{"formula": "Ba3PtO4", "sg": "I4/mmm", "xc": "DFT (PBEsol)", "remark": "doubtful", "hole conductivity effective mass (directional harmonic mean) [mₑ]": 2.518}
{"formula": "amorphous Si74Ta19Al7 oxynitride with 35% N", "xc": "DFT (r2SCAN)", "remark": "a learned potential made the glass", "formation energy E_f [eV/atom]": -2.166}
{"formula": "SmZnGe", "sg": "P63/mmc", "xc": "DFT (r2SCAN)", "volume per atom [Å^3/atom]": 21.1}
{"formula": "WTe2 on Mo0.25W0.75S2", "xc": "r2SCAN+rVV10 with HSE06 band edges", "barrier height for electrons going from the bottom layer to the top layer [eV]": 0.281}
{"formula": "Zr3Ni4Ge4", "sg": "Immm", "xc": "HSE06 + SOC", "undoped electrical conductivity over relaxation time along the c axis at 300 K [×10¹⁸ per Ω m s]": 28, "undoped electrical conductivity over relaxation time along the c axis at 600 K [×10¹⁸ per Ω m s]": 33, "undoped electrical conductivity over relaxation time along the c axis at 900 K [×10¹⁸ per Ω m s]": 39}
{"formula": "C22H18N2O4", "sg": "P-1", "xc": "hybrid DFT (HSE06)", "calculated band gap [eV]": 3.49}
{"formula": "Co4Al3Ge", "sg": "P4/mmm", "case": "under biaxial strain of -3% in the (001) plane, other dimensions fixed", "xc": "PBEsol+DMFT", "maximum long-time d-shell magnetic moment in the paramagnetic phase [Bohr magnetons]": 0.252, "largest instantaneous d-shell magnetic moment [Bohr magnetons]": 1.321, "quasiparticle mass enhancement factor m*/m_b": 1.482}
{"formula": "RbLiB2Br8", "sg": "R-3", "xc": "r2SCAN+rVV10", "in-plane (ab) hole effective mass [mₑ]": 5.4, "effective mass of holes in the c direction [mₑ]": 3.6}
{"formula": "CaMgAl2", "sg": "Fm-3m", "xc": "MS0", "formation energy from the elements [eV/atom]": -0.04}
{"formula": "Mg3Mn2Si4O14", "sg": "C2/c", "xc": "r2SCAN+U", "volume per atom [Å^3/atom]": 11.3}
{"formula": "NaSrAlF6", "sg": "P312", "xc": "DFT (PBEsol)", "lowest ω_opt(Γ) (< 0 if imaginary) [cm⁻¹]": 51.13, "orientationally averaged electronic relative permittivity ε_r,∞": 1.994, "long-wavelength refractive index n_∞ averaged over polarisation directions": 1.412, "Δn (n_e − n_o)": 0.000}
{"formula": "Ba2LaAu", "sg": "P4mm", "xc": "DFT (r2SCAN)", "asymmetry parameter of the electric field gradient at La": 0.00}
{"formula": "ordered Mg0.4Cd0.6Se", "sg": "R-3m", "case": "shear strain of +1.8% between the [1-100] and [11-20] directions", "xc": "PET-OMAD-S (machine-learned potential)", "lowest ω_opt(Γ) (< 0 if imaginary) [cm⁻¹]": 41.23}
{"formula": "Ca3In3S3ICl2", "sg": "Cm", "xc": "DFT (LDA)", "hole conductivity effective mass (directional harmonic mean) [mₑ]": 0.521, "ΔE_mix vs. R3m CaInSCl and R3m CaInSI [meV atom⁻¹]": 4.780}
{"formula": "K2CeSb2S6", "sg": "C2/m", "xc": "r2SCAN+rVV10 shifted to the HSE06 gap", "calculated absorption onset energy minus bandgap [eV]": 0.39, "direct absorption onset at α = 10 μm⁻¹ [eV]": 2.05, "absorption coefficient at 589 nm from direct transitions [per μm]": 13, "η_max of an ideal 0.5 μm thick solar cell (direct transitions only) [%]": 18.9}
{"formula": "Hf2SnSb3", "sg": "P-4m2", "case": "+1.5% biaxial strain in the (100) plane", "xc": "N12", "electronic density of states near the Fermi level (within about 0.2 eV) [states/eV per atom]": 0.347, "strain-induced change in total energy [meV atom⁻¹]": 5.056, "⟨σ_∥⟩ (tension positive) [GPa]": 2.436}
{"formula": "R-3 Zn2SiO4 (11-20)/Pca21 ZrO2 (110) interface", "xc": "r2SCAN+rVV10 with HSE06 band edges", "barrier height for holes going from the film to the substrate [eV]": -0.348, "barrier height for electrons going from the substrate to the film [eV]": -0.998}
{"formula": "α-Mg2V2O7", "sg": "P21/c", "case": "Al on Mg's site, site 4e at 0.15 0.12 0.46, in the growth that favours it most", "xc": "r2SCAN with HSE06 band edges", "remark": "further charges may be stable", "charge-state +1 formation energy (E_F at the VB maximum) [eV]": -2.81, "charge-state 0 formation energy (E_F at the VB maximum) [eV]": 0.94}
{"formula": "La3MgAlS7", "sg": "P63", "case": "at 600 K", "xc": "DFT (r2SCAN)", "lattice thermal conductivity along the a axis [W/(m K)]": 0.99, "b-axis lattice thermal conductivity [W/(m K)]": 0.99, "κ_L along c [W/(m K)]": 1.6}
{"formula": "Ba3Sb2P", "sg": "P-62m", "xc": "r2SCAN + SOC", "remark": "The undoped crystal's own electrons and holes change the coefficient by 10 μV/K or more up to 10¹⁹ per cm³ at 600 K and up to 10²⁰ at 900 K, and the second set's often at heavier doping and lower temperature too. Those values, of which some even have their sign reversed, hang on the gap, and on giving electrons and holes the same relaxation time. r2SCAN usually makes a gap too narrow. HSE06 gives these bands a gap of 0.62 eV", "intrinsic S at T = 300 K (DOS scattering model) [μV K⁻¹]": -422, "intrinsic S at T = 600 K (DOS scattering model) [μV K⁻¹]": -240, "intrinsic S at T = 900 K (DOS scattering model) [μV K⁻¹]": -210}
{"formula": "ZrI2", "sg": "R-3", "xc": "DFT (LDA)", "remark": "doubtful: it includes the strain energy of another functional's geometry", "formation energy from the elements [eV/atom]": -1.41, "lab value": "ZrI2 (phase not stated): formation enthalpy = -259.41 kJ/mol (298 K)"}
{"formula": "I4/mmm Cs2HgO2 (110)/Pnma Rb2ZnCl4 (001)", "xc": "r2SCAN+rVV10", "W_sep [J/m²]": 0.292, "shortest interfacial contact distance [Å]": 2.84, "interfacial dipole energy [eV]": -0.415}
{"formula": "Ba2Cu2AsP", "sg": "P-6m2", "xc": "DFT (r2SCAN)", "intraband plasma frequency [eV]": 1.23, "root-mean-square Fermi velocity [×10⁵ m/s]": 3.69, "figure of merit ρ_0λ [×10⁻¹⁶ Ω m²]": 127, "minimum plasma frequency [eV]": 0.79, "maximum plasma energy ħω_p [eV]": 1.40, "product of bulk resistivity and mean free path (ρ_0λ) along the optimal axis [×10⁻¹⁶ Ω m²]": 103}
{"formula": "Cd6InSb4I3", "sg": "I-4m2", "xc": "G₀W₀@r2SCAN (with r2SCAN's spin-orbit coupling added)", "calculated E_g^dir (G0W0+SOC) [eV]": 0.95, "calculated difference between the direct and fundamental band gaps (G0W0+SOC) [eV]": 0.00}
{"formula": "Ti2FeIr2PdAl2", "sg": "P-4m2", "case": "+2% isotropic strain within the (001) plane", "xc": "r2SCAN+SOC", "electronic density of states near the Fermi level (within about 0.2 eV) [states/eV per atom]": 0.451, "highest spin magnetic moment among all atomic sites [Bohr magnetons]": 1.578, "maximum absolute m_orb over all atomic sites [Bohr magnetons]": 0.013}
{"formula": "MgMnInO4", "sg": "P4122", "case": "absolute temperature 600 K", "xc": "r2SCAN+U", "lattice thermal conductivity along the a axis [W/(m K)]": 7.3, "b-axis lattice thermal conductivity [W/(m K)]": 7.3, "κ_L along c [W/(m K)]": 6.0}
{"formula": "VNiAl2", "sg": "P4/mmm", "xc": "DFT (r2SCAN)", "intraband plasma frequency [eV]": 3.25, "root-mean-square Fermi velocity [×10⁵ m/s]": 3.78, "figure of merit ρ_0λ [×10⁻¹⁶ Ω m²]": 18.4, "minimum plasma frequency [eV]": 3.19, "maximum plasma energy ħω_p [eV]": 3.36, "product of bulk resistivity and mean free path (ρ_0λ) along the optimal axis [×10⁻¹⁶ Ω m²]": 18.2}
{"formula": "BaLa2F8", "sg": "P4/mmm", "xc": "DFT (r2SCAN)", "⟨V_Bader⟩(Ba) [Å^3]": 24.7, "⟨V_Bader⟩(La) [Å^3]": 18.2, "⟨V_Bader⟩(F) [Å^3]": 16.1}
{"formula": "MgAg2ZrSe4", "sg": "I-4", "xc": "DFT (r2SCAN)", "effective mass of electrons [mₑ]": 0.87}
{"formula": "Y2IrPdC", "sg": "P4/mmm", "xc": "DFT (r2SCAN)", "formation energy from the elements [eV/atom]": -0.75}
{"formula": "Pt3ZnAl2", "sg": "P4/mmm", "xc": "DFT (r2SCAN)", "magnitude of e²qQ/h at the Al site [MHz]": 2.03, "highest-frequency Al NQR line [MHz]": 0.608}
{"formula": "YPtSb", "sg": "F-43m", "xc": "DFT (LDA)", "volume per atom [Å^3/atom]": 22.6, "lab value": "volume = 23.05 Å³/atom (diffraction)"}